Computed values

Cr6O in P-31m | hybrid DFT (HSE06) | calculated band gap 0.00 eV
Bi3S4 in R-3m | HSEsol | calculated band gap 0.00 eV
ScMg3Te4 in Cmmm, keeping the Mg3YTe4 lattice | DFT (r2SCAN) | calculated band gap 0.00 eV
GaAl2Zn6V3 in C2/m, -2.25% biaxial strain parallel to (001) | DFT (LDA) | calculated band gap 0.00 eV
TlK2AsCl6 in R3, +1.6% biaxial strain parallel to (11-20), zero out-of-plane strain | optB88-vdW | calculated band gap 2.40 eV
PtU2C2 in I4/mmm | DFT (r2SCAN) | calculated band gap 0.00 eV; vs measured: band gap 0 eV (a metal, no gap)
CuBaSeF in P4/nmm, structure relaxed at the r²SCAN level | B3LYP | calculated band gap 2.96 eV; vs measured: band gap 3.0 eV (298 K, bulk sample, undoped)
C26H24Cl6Ga2P2 in P-1 | hybrid DFT (HSE06) | calculated band gap 4.84 eV
Zn2MoO7Se in P21, structure relaxed at the r²SCAN level | CAM-B3LYP | calculated band gap 8.45 eV
Ti4Sn3SrO12 in Amm2, -1% uniaxial deformation along [010] | M06-SX | calculated band gap 2.83 eV
Pm2(CN2)S2 in C2/m | hybrid DFT (HSE06) (remark: 4f levels left out) | calculated band gap 3.77 eV
InFrO2 in I-42d | hybrid DFT (HSE06) | calculated band gap 3.09 eV
Y6As3P2S in C2/m | DFT (r2SCAN) | calculated band gap 0.00 eV
AlPd2Mg2 in C2/c | DFT (r2SCAN) | calculated band gap 0.00 eV
C5H6OS2 in P21/c | hybrid DFT (HSE06) | calculated band gap 4.19 eV
Mn3MoGe2C2 in P3m1 | PBEsol+DMFT | calculated band gap 0.00 eV